DFT results

Crystal  Symmetry  Case  Functional  Remark  Result  measured
B2 CuPd  Pm-3m  -  PBEsol  -  avg. Fermi velocity vF 3.764 10⁵ m/s; direction-averaged Drude plasma frequency 6.013 eV; ⟨ρλ⟩ (orientational average) 8.593 10⁻¹⁶ Ω m²  -
VAl3  I4/mmm  on the lattice of AgAl3  PBEsol  -  avg. Fermi velocity vF 2.008 10⁵ m/s  -
Al₃Ti  P4/mmm  -  PBE  doubtful  avg. Fermi velocity vF 3.826 10⁵ m/s  -
AsGaInN  P3m1  -  r2SCAN+rVV10  doubtful  avg. Fermi velocity vF 3.472 10⁵ m/s  -
hexagonal close-packed Mo  -  -  PBE  doubtful  avg. Fermi velocity vF 5.211 10⁵ m/s  -
TiP  P63/mmc  -  PBEsol  doubtful  avg. Fermi velocity vF 3.353 10⁵ m/s  -
beta1-Ni₃Si  -  P = 6 GPa  PBE  -  avg. Fermi velocity vF 1.687 10⁵ m/s  -
CNbTa  P3m1  +3% equibiaxial strain in (112̄0)  PW91  doubtful  avg. Fermi velocity vF 2.689 10⁵ m/s  -
LaTe  P63/mmc  -  PBEsol  doubtful  avg. Fermi velocity vF 3.750 10⁵ m/s  -
AuCu3-type In₃Y  -  P = 4 GPa  PW91  doubtful  avg. Fermi velocity vF 6.918 10⁵ m/s  -
B2 AlIr  Pm3̄m  P = 6 GPa  r2SCAN  -  avg. Fermi velocity vF 4.356 10⁵ m/s; direction-averaged Drude plasma frequency 4.370 eV; ⟨ρλ⟩ (orientational average) 24.15 10⁻¹⁶ Ω m²  -
Al₂CuTi  P3m1  -  rev-vdW-DF2  doubtful  avg. Fermi velocity vF 2.672 10⁵ m/s  -
hcp Cd  -  +0.75% equibiaxial strain in (101̄0)  RPBE+D3  -  avg. Fermi velocity vF 11.75 10⁵ m/s; mean in-plane normal stress in the tension-positive convention 0.597 GPa  -
AlCu  P3m1  -  PBEsol  doubtful  avg. Fermi velocity vF 7.262 10⁵ m/s  -
Al2Sn  Fm-3m  -  PBE  -  avg. Fermi velocity vF 7.895 10⁵ m/s  -
TiMoCu2  P-6m2  -  PBEsol  doubtful  avg. Fermi velocity vF 3.024 10⁵ m/s  -
L12 Al₃Lu  -  -  PBEsol  doubtful  avg. Fermi velocity vF 7.850 10⁵ m/s  -
L12 Ga₃Sc  Pm3̄m  -  r2SCAN  doubtful  avg. Fermi velocity vF 6.367 10⁵ m/s  -
L12 Ni3Sn  Pm-3m  -  LDA+SOC  -  avg. Fermi velocity vF 1.479 10⁵ m/s  -
L12 Pd₃Ti  -  lattice parameters set to TiZn₃ values  r2SCAN  -  avg. Fermi velocity vF 2.726 10⁵ m/s; direction-averaged Drude plasma frequency 2.703 eV; ⟨ρλ⟩ (orientational average) 30.67 10⁻¹⁶ Ω m²  -
SbIn  Pm-3m  on the lattice of RhIn  PBE  -  avg. Fermi velocity vF 16.54 10⁵ m/s  -
Ga₂GeLi  Fm3̄m  -  SCAN  doubtful  avg. Fermi velocity vF 7.556 10⁵ m/s  -
CdSe  Fm3̄m  -  PBE  -  avg. Fermi velocity vF 4.288 10⁵ m/s  -
hcp Re  P6₃/mmc  -  PBEsol  -  avg. Fermi velocity vF 5.568 10⁵ m/s; arithmetic mean of the Voigt and Reuss shear moduli 187.2 GPa; Young's modulus E in the Hill approximation 485.9 GPa; elastic constant C11 663.4 GPa; elastic constant C12 303.4 GPa; elastic constant C13 241.5 GPa  shear modulus 181 GPa (hcp), Young's modulus 469 GPa (hcp, 293 K), C11 618.2 GPa (hexagonal, single crystal, 298 K), C12 275.3 GPa (hexagonal, single crystal, 298 K), C13 206 GPa (single crystal, 300 K)